First-principles data

r²SCAN+rVV10 gives HgIn2S2 (P-3m1) a mass density of 5.94 g/cm3 and an E<sub>coh</sub> per atom of 2.96 eV atom⁻¹.
HSE06 gives trigonal Mg<sub>2</sub>Zn<sub>2</sub>S<sub>3</sub>Se (#156) (under +1.6% of biaxial strain in the (0001) plane (on the ordered crystal's own axes)) a calculated largest energy gap near the Fermi level of 3.067 eV and a calculated HOMO-LUMO gap of 3.067 eV.
HSEsol predicts that tetragonal PdPtS<sub>2</sub> (#84) has a calculated E<sub>g</sub> of 0.92 eV.
r²SCAN+rVV10 predicts that tetragonal AuGaTe<sub>2</sub> (#122) has a volume of 29.6 Å³ per atom.
r2SCAN predicts that monoclinic Sn<sub>3</sub>BrF<sub>5</sub> (#14) has a mass density of 5.01 g/cm3, a formation energy ΔE<sub>cp</sub> relative to the most competing phases of 7 meV/atom and an E<sub>coh</sub> per atom of 3.87 eV atom⁻¹.
PBEsol gives rhombohedral RuMo (#166) (on the lattice of RuRh) a density of electronic states g(E) within roughly 0.2 eV on either side of the Fermi level of 0.930 states/eV per atom, a Fermi-surface average of v<sub>F</sub> of 6.193 10⁵ m/s, a Drude ħω_p (rms average over x, y and z) of 9.404 eV, a Drude plasma frequency for light polarized in the basal plane of 9.958 eV, an ω<sub>p</sub> ∥ c of 8.184 eV and a ⟨ρλ⟩ (orientational average) of 4.349 10⁻¹⁶ Ω m².
SevenNet-l3i5+D3(BJ) (machine-learned potential) predicts that tetragonal Ba<sub>2</sub>ZrPbO<sub>6</sub> (#87) has a B<sub>0</sub> of 135 GPa.
rSCAN gives orthorhombic NbWMoSi<sub>6</sub> (#42) (remark: doubtful: the average over energy may be far from the value at the Fermi level itself, and can even change the other way) a density of electronic states g(E) within roughly 0.4 eV on either side of the Fermi level of 0.246 states/eV per atom.
WC gives HfTiO4 (Pmn21) a calculated E<sub>g</sub>^dir of 2.134 eV.
rSCAN gives trigonal AlBNP (#156) (-0.5% uniaxial strain along [11-20]) a directional harmonic mean hole mass ⟨1/m<sub>h</sub>*⟩⁻¹ of 0.374 m_0.
PBEsol predicts that AlB2-type titanium diboride (#191) has a B<sub>0</sub> of 266 GPa. Measurements on it find a bulk modulus of 260 GPa (powder, high-pressure X-ray diffraction).
PBEsol gives hexagonal ordered W<sub>0.25</sub>Mo<sub>0.75</sub>N (#187) a formation energy from the elements of -0.60 eV atom⁻¹.
r2SCAN gives orthorhombic Ac<sub>2</sub>Hf<sub>3</sub>O<sub>9</sub> (#44) a mass density of 9.06 g/cm3 and an E<sub>coh</sub> per atom of 7.44 eV atom⁻¹.
r2SCAN gives orthorhombic Li<sub>2</sub>MgSiS<sub>4</sub> (#62) a volume of 18.0 Å³ per atom.
HSE06@PBE predicts that rhombohedral NaYSe<sub>2</sub> (#166) (-0.8% biaxial strain in the (0001) plane) has a calculated E<sub>g</sub> of 2.70 eV.
LDA gives trigonal Pb<sub>2</sub>CdS<sub>3</sub> (#164) (remark: doubtful) a low-frequency dielectric constant of 71.5.
r2SCAN gives hexagonal Hf<sub>3</sub>IrAu<sub>2</sub>Al<sub>3</sub> (#174) a formation energy from the elements of -0.77 eV atom⁻¹.
r2SCAN predicts that orthorhombic Ca<sub>3</sub>Al<sub>2</sub>Si<sub>2</sub> (#71) has a density of electronic states g(E) within roughly 0.2 eV on either side of the Fermi level of 0.248 states/eV per atom.
phonons alone in r²SCAN, at 300 K predicts that hexagonal LaPtSi (#187) has an electronic mean free path ℓ at room temperature calculated with r²SCAN of 3.4 nm.
r²SCAN+rVV10 gives trigonal In<sub>2</sub>GaSbSe<sub>3</sub> (#156) an energy separation to the next band at the valence band maximum of 0.00 eV, a minimum energy separation to the next conduction band for states near the CBM of 0.40 eV, a minimum splitting between the top two valence bands near the VBM of 0.00 eV, a larger of the average electron and hole effective masses of 0.37 m_0 and a contrast between the preferred directions of electrons and holes of 14.3.
PBE gives Th2N2Te (P-3m1) a mass density of 9.34 g/cm3, a formation energy ΔE<sub>cp</sub> relative to the most competing phases of 75 meV/atom and an E<sub>coh</sub> per atom of 6.84 eV atom⁻¹. Measurements on Th2N2Te ((Na0.25Bi0.75)2O2Cl type, I4/mmm) find a density of 9.44 g/cm³ (X-ray density).
PBE+D3(BJ) gives tetradymite-type Sb<sub>2</sub>SeTe<sub>2</sub> (-1% biaxial strain in the (0001) plane) a wavenumber of the lowest-lying optical phonon at the Brillouin zone centre (negative if imaginary) of 49.47 1/cm.
r²SCAN+rVV10 predicts that orthorhombic Gd<sub>4</sub>C<sub>2</sub>Cl<sub>5</sub> (#71) has a mass density of 5.85 g/cm3, an E<sub>coh</sub> per atom of 5.48 eV atom⁻¹ and a total DOS at the Fermi energy of 0.09 per eV per atom.
PBEsol gives TaN (P63/mmc) a volume of 10.5 Å³ per atom. When it is measured, the volume is 9.89 Å³/atom (diffraction).